Computed values

[r2SCAN+rVV10] CuZrSbO5 (Cc): calculated band gap = 0.10 eV
[DSH] monoclinic SnTiO3 (P2_1/m), ε_biax = +2.4% in the (010) plane: calculated band gap = 3.88 eV [measured: unstrained SnTiO3 (R-3): band gap 1.82 eV (powder, diffuse reflectance)]
[HSE] triclinic ordered CsSnTe2.5S0.5 (P1): calculated band gap = 1.36 eV
[r²SCAN] tetragonal NaCd2GaS4 (I-42m): calculated band gap = 2.21 eV
[r²SCAN] MoZrTa2Si2 (Fmm2): calculated band gap = 0.00 eV
[HSE] NpNi2Ge2 (P4/mmm): calculated band gap = 0.00 eV
[r2SCAN+rVV10] Ag2CuTeSe4 (I-4): calculated band gap = 0.00 eV
[HSE12s] tetragonal ordered Si0.5Ge0.5 (P-4m2): calculated band gap = 0.92 eV [measured: Si0.5Ge0.5 (alloy, amorphous): optical gap 1.45 eV (film, hydrogenated a-Si,Ge:H, about 50 at.% Ge, glow discharge, Tauc plot)]